Lattice constant a: theory against experiment

diamond cubic Si (Fd-3m). Calculations give 5.441 Å with r²SCAN, 5.402 Å with LDA, 5.537 Å with vdW-DF2, 5.434 Å with GGA-PBEsol and 5.439 Å with PBE0. In the lab it is 5.42 Å (cubic), 5.43 Å (face-centred cubic) and 5.431 Å (face-centred cubic).

antiperovskite Mn3AlN. Calculations give 3.724 Å with GGA-PBEsol. In the lab it is 3.854 Å (polycrystal, 298 K, XRD).

CeOs2Si2 (I4/mmm). Calculations give 4.196 Å with r²SCAN. Experiment gives 4.162 Å (structure refinement).

NaYO2 (R-3m). Calculations give 3.397 Å with HSE, 3.387 Å with GGA-PBEsol and 3.42 Å with GGA-PBE. Experiment gives 3.405 Å (powder XRD).

CsVI3 (P63/mmc). Calculations give 8.216 Å with r²SCAN. Experiment gives 8.124 Å (diffraction) and 8.1 Å (CsNiCl3 type).

U2AsN2 (P-3m1). Calculations give 3.776 Å with GGA-PBEsol. Measurements give 3.83 Å (Ce2O2S type, neutron diffraction) and 3.833 Å (X-ray diffraction).

Ti2P (P-62m). Calculations give 6.62 Å with GGA-PBE, 6.556 Å with GGA-PBEsol and 6.6 Å with r²SCAN. Measurements give 6.715 Å (Fe2P type).

LiBaH3 (Pm-3m). Calculations give 3.949 Å with GGA-PBEsol. Measurements give 4.023 Å (cubic inverse perovskite, powder, diffraction) and 4.024 Å (X-ray powder diffraction).